Simulation summary

Task: estimate the r2SCAN meta-GGA result for Ni7Pt3 [C2/m].
Answer: density of states at the Fermi level with spin-orbit coupling 1.15 per eV per atom and cohesive energy Ec including the spin-orbit interaction 4.83 eV/atom

Task: estimate the r2SCAN meta-GGA result for Mn3Pd4Al [I4/mmm].
Answer: CIE 1976 lightness 79, CIELAB red-green coordinate a* -1, b* (CIELAB color) 0.00 and C*ab 1

Q: What does r2SCAN meta-GGA give for La2Au4AlGe3 [P-4m2]?
A: The CIE 1976 lightness is 78, the CIELAB red-green coordinate a* is -2, the b* (CIELAB color) is 2 and the C*ab is 3.

Q: What does r2SCAN meta-GGA give for MgTaO3 [R32]?
A: The mean atomic volume is 11 Å³/atom.

Q: What does r2SCAN+rVV10 give for monoclinic As2Se3(010) deposited on h-YInO3(10-10)?
A: The work of interfacial separation is 0.54 J m⁻², the shortest film–substrate distance is 1.78 Å and the interfacial dipole energy is 0.69 eV.

Task: estimate the r2SCAN+U result for Ba2NiSbO6 [Fm-3m].
Answer: density of states at the Fermi level with spin-orbit coupling 0.52 per eV per atom

Q: What does r2SCAN meta-GGA give for ZrPt4 [Imma]?
A: The optical absorption per unit volume of a small spherical particle in water between 400 and 700 nm is 9.8 μm²/μm³ and the optical absorption per unit volume of a small spherical particle in water between 700 and 1350 nm is 3.5 μm²/μm³.

Task: estimate the r2SCAN meta-GGA result for YPd2Ga [Pnma].
Answer: density ρ 8.47 g/cm^3, decomposition energy (negative if stable) -14 meV atom⁻¹, cohesive energy 4.71 eV/atom and DOS at EF 0.57 per eV per atom

Task: estimate the HSE06 hybrid DFT result for a complex of an oxygen dopant on a phosphorus site and an oxygen dopant on a phosphorus site in zinc-blende indium phosphide.
Answer: metastable ε(+2/+1) − Ev 0.77 eV, metastable Ec − ε(+2/+1) 0.58 eV, metastable ε(+1/0) − Ev 0.61 eV and metastable Ec − ε(+1/0) 0.74 eV

Q: What does r2SCAN meta-GGA give for Mn2Ni5Al [Fmmm]?
A: The nearest-neighbour bond length d(Mn–Ni) is 2.48 Å, the nearest-neighbour bond length d(Ni–Al) is 2.49 Å and the shortest Ni–Ni distance is 2.49 Å.

In the lab, LiCrGe2O6 (P21/c) shows an ordered moment of 2.33 μB (monoclinic pyroxene, low-temperature, powder, for Cr, neutron diffraction).
Task: estimate the r2SCAN meta-GGA result for LiCrGe2O6 [P21/c].
Answer: m_spin(Cr) 2.37 μB

Task: estimate the HSE06 hybrid DFT result for YAcNpO6 [P-31c].
Answer: calculated band gap Eg 4.0 eV